{"compound": "HgCd6S3Se4", "space_group": "R3m", "method": "SOGGA", "theoretical band gap [eV]": 0.0}
{"compound": "monoclinic Pd8Mn2Te", "space_group": "No. 12", "method": "r2SCAN", "theoretical band gap [eV]": 0.0}
{"compound": "monoclinic V4CaO6", "space_group": "No. 11", "method": "r²SCAN+U", "theoretical band gap [eV]": 0.1}
{"compound": "tetragonal CrMgB4", "space_group": "No. 119", "method": "r2SCAN", "theoretical band gap [eV]": 0.0}
{"compound": "orthorhombic CuPtFe", "space_group": "No. 44", "method": "r2SCAN", "theoretical band gap [eV]": 0.0}
{"compound": "K3Zn7InSn6Sb10", "space_group": "R3c", "method": "HSE06", "theoretical band gap [eV]": 0.4}
{"compound": "BaSrLaRuO6", "space_group": "R3", "system": "+3% uniaxial strain along [11-20], other dimensions held", "method": "r2SCAN", "remark": "not the ground state", "theoretical band gap [eV]": 1.1}
{"compound": "Bi2Te2S", "space_group": "P21/m", "method": "HSE06", "theoretical band gap [eV]": 0.6, "observed": "Bi2Te2S (R-3m): band gap = 0.22 eV (polycrystal, from the Seebeck coefficient against temperature)"}
{"compound": "delta-WN", "space_group": "No. 187", "method": "vdW-DF3-opt2", "theoretical band gap [eV]": 0.0}
{"compound": "Cu2CdSiSe2.5S1.5", "space_group": "No. 31", "system": "statistically disordered mixed crystal", "method": "HSE06", "theoretical band gap [eV]": 1.8}
{"compound": "rhombohedral PbGa3Co4", "space_group": "No. 166", "method": "MVS", "theoretical band gap [eV]": 0.0}
{"compound": "AgTeF6", "space_group": "Fm-3m", "method": "LDA", "theoretical band gap [eV]": 0.0}
{"compound": "IrSn4", "space_group": "Ccce", "method": "PBEsol", "theoretical band gap [eV]": 0.0, "observed": "IrSn4 (I41/acd): band gap = 0 eV (a metal, no gap)"}
{"compound": "InGa2NpCl6", "space_group": "R3", "method": "HSE06", "theoretical band gap [eV]": 3.3}
{"compound": "δ-CdI2O6", "method": "r²SCAN+rVV10", "theoretical band gap [eV]": 3.7}
{"compound": "triclinic C32H30O8S2", "space_group": "No. 2", "system": "under 1 GPa pressure", "method": "HSE06+D3(BJ)", "theoretical band gap [eV]": 1.2}
{"compound": "tetragonal IrFe2Nb", "space_group": "No. 123", "method": "HSE06", "theoretical band gap [eV]": 0.0}
{"compound": "tetragonal BiSc2N", "space_group": "No. 129", "method": "HSE06", "theoretical band gap [eV]": 0.0}
{"compound": "monoclinic Mo2KS4", "space_group": "No. 3", "method": "HSE06", "theoretical band gap [eV]": 0.7}
{"compound": "rhombohedral Pt3MgLiSi", "space_group": "No. 160", "method": "HSE06", "theoretical band gap [eV]": 0.0}
{"compound": "hexagonal Ga3RhY3Si2", "space_group": "No. 189", "method": "PBEsol+DMFT", "theoretical band gap [eV]": 0.0}
{"compound": "trigonal ZrLuSbO6", "space_group": "No. 149", "method": "PBEsol", "theoretical band gap [eV]": 3.0}
{"compound": "r-BS", "method": "rev-vdW-DF2", "theoretical band gap [eV]": 2.0, "observed": "band gap = 3.1 eV (rhombohedral layered r-BS, powder, 300 K, UV-visible absorption spectroscopy)"}
{"compound": "monoclinic SnCdCu2S4", "space_group": "No. 5", "method": "evGW0@r²SCAN", "theoretical band gap [eV]": 0.5, "observed": "SnCdCu2S4 (I-42m): band gap = 1.41 eV"}